When BaTiO3 (Amm2) is measured, the volume is 12.87 Å³/atom (diffraction). Within SG4, BaTiO3 [Amm2, orthorhombic] is found to have a volume per atom of 12.7 Å3/atom.
Within r²SCAN+rVV10, Ti2NbCN2 [Imm2, orthorhombic] is found to have a volume per atom of 10.1 Å3/atom.
HfZr5Pd6 [C2/m, monoclinic] was studied in r²SCAN, where its volume per atom equals 18.5 Å3/atom.
Within r²SCAN, Mg4Sc4CoNi [Cmmm, orthorhombic] is found to have a volume per atom of 20.3 Å3/atom.